Crystal & Space group & Case & Theory & Remark & Result & observed \\
\hline
SrZn2N2 & P-3m1 & point defect V_N (q = 0) & r²SCAN & unsure & change in net magnetic moment per vacancy 0.00 Bohr magnetons & - \\
BiGaO3 & P4mm & negative charge carriers (e⁻) & r2SCAN+SOC & - & absolute Seebeck coefficient S(T = 900 K) at doping level N = 1e+18 cm⁻³ -521 μV K⁻¹; absolute Seebeck coefficient S(T = 900 K) at doping level N = 1e+19 cm⁻³ -324 μV K⁻¹; absolute Seebeck coefficient S(T = 900 K) at doping level N = 1e+20 cm⁻³ -146 μV K⁻¹ & - \\
LiClO4·3H2O & P63mc & - & r2SCAN+rVV10 & - & phonon free energy at 50 K 176 meV atom⁻¹; phonon free energy at 100 K 174 meV atom⁻¹; phonon free energy at 200 K 167 meV atom⁻¹; phonon free energy at 298 K 154 meV atom⁻¹; phonon free energy at 600 K 88 meV atom⁻¹; phonon free energy at 1000 K -43 meV atom⁻¹ & - \\
PbCd9Be10Te20 & I-4 & - & r2SCAN+rVV10 & - & ρ_calc 5.69 g cm⁻³; energy relative to the most stable decomposition products 45 meV atom⁻¹; cohesive energy 3.04 eV per atom & - \\
CaAgGa & C2/m & - & r²SCAN & - & compression modulus 56 GPa & - \\
Ra3SeS2 & P-3m1 & - & r2SCAN+rVV10 & - & E_f -2.27 eV per atom & - \\
BiAm3Ru4O14 & R-3m & - & r²SCAN & - & Am local moment 5.22 Bohr magnetons & - \\
Ge2Se3 & P-3m1 & - & linear response in PBEsol & - & electron-phonon interaction constant λ 0.73 & - \\
SrMg6Al2 & P4/mmm & -0.75% biaxial strain in the (001) plane & r²SCAN & - & volume per atom 24.1 Å³/atom & - \\
Cr2SnTeO8 & Cmmm & - & Boltzmann equation in r2SCAN+U & - & coherence fraction κC/κL at 300 K (r2SCAN+U, BTE) 1.00 %; average phonon linewidth-to-frequency ratio at 300 K from the Boltzmann transport equation with r2SCAN+U 0.60 % & - \\
TaPd3 & Pmmn & - & MS2 & doubtful: it includes the strain energy of another functional's geometry & E_f -0.48 eV per atom & TaPd3 (I4/mmm): formation enthalpy = -144.4 kJ/mol (direct synthesis calorimetry at 1473 K) \\
BaAg2ZnIn & Imm2 & - & r²SCAN & - & mean Ba Bader volume 27.7 Å³; mean Ag Bader volume 25.2 Å³; mean Zn Bader volume 20.4 Å³; mean In Bader volume 26.1 Å³ & - \\
Ga3Al3Sb5As & P3m1 & - & r²SCAN & without LO-TO splitting & highest optical phonon frequency at Γ 334 cm-1 & - \\
CaCoAs2O7 & P2_1/c & - & r2SCAN+U and HSE06 & - & electronic dielectric constant 3.08; ionic dielectric constant ε_ion 5.30; refractive index (RI) 1.75; refractive index anisotropy (Δn) 0.029; below-gap reflectance 0.075; αe 14.1 Å³ per formula unit & - \\
Fe6Pd12Cu & R-3 & - & r²SCAN & - & per-atom electron population of the occupied Fe(3d) states 6.4; centroid of the occupied Fe 3d PDOS (EF = 0) -3.57 eV; per-atom electron population of the occupied Pd(4d) states 9.3; centroid of the occupied Pd 4d PDOS (EF = 0) -3.15 eV; per-atom electron population of the occupied Cu(3d) states 9.8; centroid of the occupied Cu 3d PDOS (EF = 0) -2.23 eV & - \\
Mg3IrZn8 & R3m & - & r²SCAN & - & width of the hyperbolic region 0.00 eV; average interband dielectric loss factor ε″ over the 800–2500 nm band 41 & - \\